DFT results

fluorite-type CoSi2, -1% uniaxial strain along [110]; r²SCAN; volume: 12 Å³/atom; vs experimental value: unstrained CoSi2 (Fm-3m): volume 12.87 Å³/atom (diffraction)
Li2Fe2(PO4)(P2O7) in Cm; r2SCAN+U; volume: 11 Å³/atom
BaCd2P2 in P-3m1; GGA-PBE; volume: 26 Å³/atom
LiCa2Zn in Amm2; r²SCAN; volume: 28 Å³/atom
(S4N4)(SF2)4 in I-4; PBE+D3; volume: 18 Å³/atom
zinc-blende ZnS; PBE+D4+U; volume: 19 Å³/atom; vs experimental value: volume 19.78 Å³/atom (diffraction)
cubic SrF2 in Fm-3m; GGA-PBEsol; volume: 16 Å³/atom; vs experimental value: volume 16.26 Å³/atom (diffraction)
Na2HgSe2 in Ibam; r2SCAN+rVV10; volume: 26 Å³/atom
MnCl3 in R3; r2SCAN+rVV10; volume: 23 Å³/atom
AgCuAl in P3m1; AM05; volume: 15 Å³/atom
BaTiO3 in Cmc21; r2SCAN+rVV10; volume: 13 Å³/atom; vs experimental value: BaTiO3 (R3m): volume 12.84 Å³/atom (diffraction)
S2N2 in P21/c; r2SCAN+D4; volume: 17 Å³/atom